Computed values

ZrTaAlC (No. 186) by r²SCAN → formation energy from the elements -0.71 eV atom⁻¹
tetragonal GeO2, H interstitial defect next to a H interstitial defect (H_{i}–H_{i}) by HSE06 (remark: shallow levels aren't counted) → only thermodynamically stable charge state 2 e
KAl2SbO6 (No. 12) by r²SCAN → average volume per atom 12.3 Å³ per atom
gadolinium gallium garnet (Gd3Ga5O12) by revPBE+D3 → c33 255 GPa, c44 80.5 GPa, c66 80.5 GPa; vs measured: C44 = 90.2 GPa (ultrasonic velocities)
C16H15NO2 (No. 2) by r2SCAN+rVV10 → stiffness coefficient c11 17.7 GPa, stiffness coefficient c12 5.6 GPa, stiffness coefficient c13 6.5 GPa, stiffness coefficient c22 22.2 GPa, stiffness coefficient c23 5.5 GPa, stiffness coefficient c33 19.5 GPa
CdBeSe2 (No. 8) by r2SCAN shifted to the HSE06 gap → static index of refraction (electronic only) 2.45, electronic dielectric constant 5.98, real part of the complex refractive index at 589 nm 2.60, long-wavelength Δn 0.091, birefringence at 589 nm 0.099, optical absorption edge at 1 μm⁻¹ (direct transitions only) 2.63 eV
Sc2NiCu3 (R-3m) by r²SCAN → compression modulus 127 GPa
beta-SrHfS3 by r2SCAN+rVV10 → average volume per atom 23.0 Å³ per atom